CdCl₆Rb₂Sn (R3̄, No. 148); r²SCAN; lattice parameter along the a axis: 7.639 angstrom; lattice parameter c: 18.06 angstrom; density: 3.355 g/cc; mean nearest-neighbour (NN) spacing: 2.787 angstrom; shortest nearest-neighbor distance: 2.630 angstrom
P (R-3m), at 4 GPa; DD-r²SCANH; calculated minimum vertical band gap: 2.514 eV; vs measured: P (black phosphorus (orthorhombic), Cmce) at ambient pressure: band gap = 0.33 eV (4.4 K, scanning tunneling spectroscopy)